DFT results

Within r2SCAN+U, CuFe2(AsO4)2(OH)2 (#2) is found to have an energy above the convex hull of 0.0 meV/atom and a theoretical density of 4.34 g/cm³. Rb2Tl2Se3 (#12) was studied in r2SCAN+rVV10, where its energy above the convex hull equals 74 meV/atom, its cohesive energy equals 2.86 eV per atom, its theoretical density equals 5.10 g/cm³ and its formation energy with SOC equals -0.770 eV per atom. PrHo3S6 (#11) was studied in r²SCAN (remark: 4f levels left out), where its energy above the convex hull equals 0.0 meV/atom and its theoretical density equals 5.84 g/cm³. CuMg31O32 (#123) was studied in r2SCAN+U, where its energy above the convex hull equals 7 meV/atom and its theoretical density equals 3.71 g/cm³. Within r2SCAN+rVV10, C5H15B10IO2 (#2) is found to have an energy above the convex hull of 225 meV/atom, a cohesive energy of 4.59 eV per atom, a theoretical density of 1.72 g/cm³ and a formation energy with SOC of -0.234 eV per atom. Ba2CoTiO6 (C2/m) was studied in r2SCAN+U, where its energy above the convex hull equals 38 meV/atom and its theoretical density equals 5.95 g/cm³. Within r2SCAN+rVV10, C15H18O3S (#4) is found to have an energy above the convex hull of 183 meV/atom, a cohesive energy of 4.76 eV per atom and a theoretical density of 1.42 g/cm³. C13H13ClFNO6 (P21) was studied in r2SCAN+rVV10, where its energy above the convex hull equals 355 meV/atom, its cohesive energy equals 4.77 eV per atom and its theoretical density equals 1.61 g/cm³. Within r²SCAN, K2P2O5F2 (#15) is found to have an energy above the convex hull of 0.0 meV/atom, a cohesive energy of 4.81 eV per atom and a theoretical density of 2.49 g/cm³. Within r2SCAN+rVV10, C28H26N4NiO10 (P-1) is found to have an energy above the convex hull of 183 meV/atom, a cohesive energy of 5.11 eV per atom and a theoretical density of 1.59 g/cm³. Ba2ScV3O11 (#14) was studied in r²SCAN, where its energy above the convex hull equals 12 meV/atom, its cohesive energy equals 6.21 eV per atom and its theoretical density equals 4.23 g/cm³. C3H7O8Yb (#2) was studied in r2SCAN+rVV10, where its energy above the convex hull equals 82 meV/atom, its cohesive energy equals 4.74 eV per atom, its theoretical density equals 3.15 g/cm³ and its formation energy with SOC equals -1.352 eV per atom. Sc3VO7 (#20) was studied in r²SCAN, where its energy above the convex hull equals 70 meV/atom, its cohesive energy equals 6.73 eV per atom and its theoretical density equals 4.12 g/cm³. Within r²SCAN, GaBF4 (#62) is found to have an energy above the convex hull of 11 meV/atom, a cohesive energy of 4.72 eV per atom and a theoretical density of 3.10 g/cm³. K2NaNpO4 (#10) was studied in r²SCAN, where its energy above the convex hull equals 0.0 meV/atom, its cohesive energy equals 4.81 eV per atom, its theoretical density equals 5.24 g/cm³ and its formation energy with SOC equals -2.517 eV per atom. Ag5BiTe4 (#59) was studied in r2SCAN+rVV10, where its energy above the convex hull equals 41 meV/atom, its cohesive energy equals 2.93 eV per atom, its theoretical density equals 8.07 g/cm³ and its formation energy with SOC equals -0.063 eV per atom. Within r2SCAN+rVV10, Sr2InNpS6 (#14) is found to have an energy above the convex hull of 77 meV/atom, a cohesive energy of 4.68 eV per atom, a theoretical density of 4.89 g/cm³ and a formation energy with SOC of -1.699 eV per atom. Rb2LiRh3F12 (#166) was studied in r²SCAN, where its energy above the convex hull equals 17 meV/atom, its cohesive energy equals 3.93 eV per atom and its theoretical density equals 4.40 g/cm³. Within r2SCAN+rVV10, C10H22PPt (#2) is found to have an energy above the convex hull of 97 meV/atom, a cohesive energy of 4.21 eV per atom, a theoretical density of 2.13 g/cm³ and a formation energy with SOC of -0.147 eV per atom. Li2Mn2Br7 (#12) was studied in r2SCAN+U+rVV10, where its energy above the convex hull equals 119 meV/atom and its theoretical density equals 3.52 g/cm³. LaCeAsO2 (#107) was studied in r²SCAN (remark: One compound that might be among its lowest competing phases, Ce16O27 (from the Materials Project, space group P1, with 86 atoms in its primitive cell), went uncalculated, so the energy above the hull may be too low), where its energy above the convex hull equals 25 meV/atom. In(IO3)3 (R-3) was studied in r2SCAN+rVV10, where its energy above the convex hull equals 0.0 meV/atom, its cohesive energy equals 3.17 eV per atom, its theoretical density equals 5.54 g/cm³ and its formation energy with SOC equals -0.647 eV per atom. Within r2SCAN+rVV10, Pb5I2F8 (#160) is found to have an energy above the convex hull of 48 meV/atom, a cohesive energy of 3.89 eV per atom, a theoretical density of 8.03 g/cm³ and a formation energy with SOC of -2.064 eV per atom. Within r2SCAN+rVV10, RhGeS3 (#12) is found to have an energy above the convex hull of 100 meV/atom, a cohesive energy of 4.26 eV per atom and a theoretical density of 4.51 g/cm³.